{"compound": "PbCl2·2H2O", "space_group": "P1", "system": "no spin", "method": "r2SCAN+rVV10", "ρ [g cm⁻³]": 3.56, "cohesion energy [eV atom⁻¹]": 3.48}
{"compound": "ZnOHI", "space_group": "Cc", "method": "r2SCAN+rVV10", "ΔH_f [eV atom⁻¹]": -1.02}
{"compound": "Sn14Ag3Rb4Sb6", "space_group": "Pm-3", "system": "spin polarisation off", "method": "r2SCAN+rVV10", "ΔH_f [eV atom⁻¹]": -0.16}
{"compound": "Ga2Zn3Si3N8", "space_group": "P-4", "method": "r2SCAN+rVV10", "calculated band gap [eV]": 3.15}
{"compound": "antifluorite K2Te", "method": "GGA-PBEsol", "remark": "doubtful", "reciprocal of the direction-averaged inverse hole effective mass [m_0]": 2.454}
{"compound": "tetragonal MgH2", "system": "carriers: holes", "method": "PBEsol, with HSE06's band energies", "m*_DOS,h (HSE06 bands) [m_0]": 8.83}
{"compound": "ordered Zr0.75Hf0.25Se2", "space_group": "Pmm2", "method": "GFN1-xTB (tight binding)", "remark": "doubtful: it relaxed to a cell whose proportions differ from the given one's by over 8%", "V/N [Å^3/atom]": 25.2}
{"compound": "KOs2O5(OH)", "space_group": "Cc", "method": "r2SCAN+rVV10", "calculated smallest direct gap [eV]": 0.47}
{"compound": "hexagonal SnNi3", "method": "GGA-PBEsol", "ab-plane electron-phonon resistivity at 300 K [μΩ cm]": 16.57, "c-axis ρ_e-ph at 300 K [μΩ cm]": 6.522, "EPC constant λ": 0.148, "electron mean free path at 300 K [nm]": 13.03, "experiment": "resistivity = 6.5 μΩ cm (single crystal, 300 K, resistivity with current along c)"}
{"compound": "Zr2CN", "space_group": "P-6m2", "method": "GGA-PBEsol", "cell parameter a [Å]": 3.214, "unit-cell parameter c [Å]": 10.98, "ρ [g cm⁻³]": 7.047, "⟨d_NN⟩ [Å]": 2.283}
{"compound": "TlPd2Tm5", "space_group": "I4/mcm", "method": "r²SCAN", "V/N [Å^3/atom]": 24.5}
{"compound": "CoNi2CsO6", "space_group": "P-31m", "system": "temperature: 300", "method": "r2SCAN+U", "phonon mean free path at 50% cumulative lattice thermal conductivity at 300 K (BTE, r2SCAN+U) [nm]": 63.1}
{"compound": "ZnB2O4", "space_group": "I-4", "method": "r²SCAN", "ρ [g cm⁻³]": 4.32, "formation energy with respect to competing phases [meV/atom]": 38, "cohesion energy [eV atom⁻¹]": 5.92, "experiment": "ZnB2O4 (phase not stated): density = 4.2 g/cm³ (single crystal)"}
{"compound": "GaBPSb", "space_group": "P3m1", "method": "rSCAN", "ΔH_f [eV atom⁻¹]": -0.09}
{"compound": "SnRhY", "space_group": "P-62m", "method": "r²SCAN", "V/N [Å^3/atom]": 20.9}
{"compound": "CoHfSi", "space_group": "F-43m", "system": "Zr on the Hf site (Zr_Hf), 1 out of 8", "method": "GGA-PBEsol", "substitution energy E_sub [eV]": -0.03}